First-principles data

When delafossite PdCoO2 (R-3m) is calculated with LDA (VWN), the mean density of states in a window of roughly ±0.2 eV centred on E_F is 0.188 states/eV per atom and the ⟨v_F⟩ is 4.633 10⁵ m/s.
We ran DFT-PBEsol on the (010) surface of Sc6SiS5 (C2/m) (11.0 Å film) and found that its mean density of states in a window of roughly ±0.2 eV centred on E_F is 0.551 states/eV per atom.
We ran DFT (r2SCAN) on bcc niobium (-2% isotropic strain within the (001) plane) and found that its mean density of states in a window of roughly ±0.2 eV centred on E_F is 1.448 states/eV per atom, its ⟨v_F⟩ is 5.798 10⁵ m/s, its Drude ħω_p (rms average over x, y and z) is 9.399 eV, its in-plane Drude plasma frequency is 9.509 eV, its bare c-axis plasma frequency ω_p,c is 9.173 eV and its direction-averaged ρλ is 3.901 10⁻¹⁶ Ω m². Experimentally, unstrained Nb (Im-3m) has a plasma energy of 7.91 eV (from infrared Drude fit, optical), a plasma energy of 7.21 eV (from infrared Drude fit, optical) and a product of resistivity and mean free path of 3.72 10⁻¹⁶ Ω m² (the material constant of Mayadas et al.).
We ran hybrid DFT (HSE06) on rhombohedral AlGa4N2As3 (R3m, No. 160) and found that its mean density of states in a window of roughly ±0.2 eV centred on E_F is 0.064 states/eV per atom.
When cubic AlPd7 (Fm-3m, No. 225) (with the lattice vectors of Ag7Al) is calculated with vdW-DF3-opt1, the mean density of states in a window of roughly ±0.2 eV centred on E_F is 1.558 states/eV per atom.
When PtS2 (Pnnm) is calculated with mBEEF, the mean density of states in a window of roughly ±0.2 eV centred on E_F is 0.309 states/eV per atom.
When tetragonal Al2Ni2PtCo (P4mm, No. 99) is calculated with DFT (r2SCAN), the mean density of states in a window of roughly ±0.2 eV centred on E_F is 0.552 states/eV per atom, the spin polarization around the Fermi energy is -22.11 %, the VRH shear modulus G is 78.38 GPa, the Hill Young's modulus E_H is 206.2 GPa, the C11 is 232.9 GPa and the C12 is 155.4 GPa.
When orthorhombic ordered Ba0.5Ca0.5PdAl2 (Amm2, No. 38) is calculated with DFT-PBEsol, the mean density of states in a window of roughly ±0.2 eV centred on E_F is 0.397 states/eV per atom, the VRH shear modulus G is 32.21 GPa, the Hill Young's modulus E_H is 80.55 GPa, the Poisson's ratio ν_H in the Hill approximation is 0.250, the aggregate compressional wave velocity V_P is 4.506 km/s and the v_t (polycrystal) is 2.600 km/s.
We ran DFT-PBEsol on the tetragonal NbTi2CN2(1 0 0) surface (I4mm, No. 107) (7.6 Å thick film) and found that its mean density of states in a window of roughly ±0.2 eV centred on E_F is 0.410 states/eV per atom.
We ran PBEsol+D3(BJ) on orthorhombic ordered BaMg0.5Cd1.5Ge2 (C222, No. 21) (-0.5% isotropic strain within the (001) plane) (remark: doubtful) and found that its mean density of states in a window of roughly ±0.2 eV centred on E_F is 0.347 states/eV per atom.
We ran r2SCAN+SOC on orthorhombic ZnTa3N (Cmcm, No. 63) and found that its mean density of states in a window of roughly ±0.2 eV centred on E_F is 0.323 states/eV per atom.
When tetragonal ZnSc2Nb3 (P4/mmm, No. 123) (with the lattice vectors of Zr3Sc2Zn) is calculated with LDA (VWN), the mean density of states in a window of roughly ±0.2 eV centred on E_F is 1.220 states/eV per atom.
When a thin film exposing the (10-10) face of AuPdSb2 (thickness of about 15 Å, with substitution of the outermost Sb by Sn) is calculated with TASK, the mean density of states in a window of roughly ±0.2 eV centred on E_F is 0.365 states/eV per atom.
We ran DFT (r2SCAN) on the tetragonal Ag5Au3(1 0 0) surface (I-4m2, No. 119) (6.1 Å thick film) and found that its mean density of states in a window of roughly ±0.2 eV centred on E_F is 0.329 states/eV per atom.
When hexagonal plutonium monosulfide (P63/mmc, No. 194) (starting from the wurtzite structure) is calculated with PBEsol+SOC, the mean density of states in a window of roughly ±0.2 eV centred on E_F is 2.635 states/eV per atom, the largest atomic spin magnetic moment is 5.025 μB, the largest magnitude of the atomic orbital moment μ_L is 2.255 μB and the structural energy difference relative to the Pm-3m form is 54.01 meV per atom.
When tetragonal InAu3Ni (I4mm, No. 107) (at p = 20 GPa) is calculated with DFT (r2SCAN), the mean density of states in a window of roughly ±0.2 eV centred on E_F is 0.420 states/eV per atom.
When tetragonal TiHf3CN3 (P4/mmm, No. 123) is calculated with BEEF-vdW, the mean density of states in a window of roughly ±0.2 eV centred on E_F is 0.326 states/eV per atom.
When cubic CuCoIrW (F-43m, No. 216) is calculated with hybrid DFT (HSE06) (remark: doubtful), the mean density of states in a window of roughly ±0.2 eV centred on E_F is 0.411 states/eV per atom and the largest atomic spin magnetic moment is 1.663 μB.
We ran DFT (r2SCAN) on trigonal AlIn3NSb3 (P3m1, No. 156) and found that its mean density of states in a window of roughly ±0.2 eV centred on E_F is 0.142 states/eV per atom, its VRH shear modulus G is 14.47 GPa, its Hill Young's modulus E_H is 39.76 GPa, its C11 is 64.86 GPa, its C12 is 50.96 GPa and its C13 is 34.14 GPa.
When the orthorhombic Al5WTi6(0 1 0) surface (Cmmm, No. 65) (12.3 Å thick film) is calculated with DFT (r2SCAN), the mean density of states in a window of roughly ±0.2 eV centred on E_F is 0.990 states/eV per atom.
We ran r2SCAN+rVV10 on the monoclinic Mo8WNb2(0 0 1) surface (C2/m, No. 12) (20.4 Å thick film) and found that its mean density of states in a window of roughly ±0.2 eV centred on E_F is 0.658 states/eV per atom.
When YbGa2Al2 (I4/mmm) is calculated with rVV10, the mean density of states in a window of roughly ±0.2 eV centred on E_F is 0.308 states/eV per atom.
When trigonal Al2C (P-3m1, No. 164) is calculated with DFT (r2SCAN), the mean density of states in a window of roughly ±0.2 eV centred on E_F is 0.305 states/eV per atom.
We ran r2SCAN+SOC on Cu3Ti (Pmmn) and found that its mean density of states in a window of roughly ±0.2 eV centred on E_F is 0.617 states/eV per atom.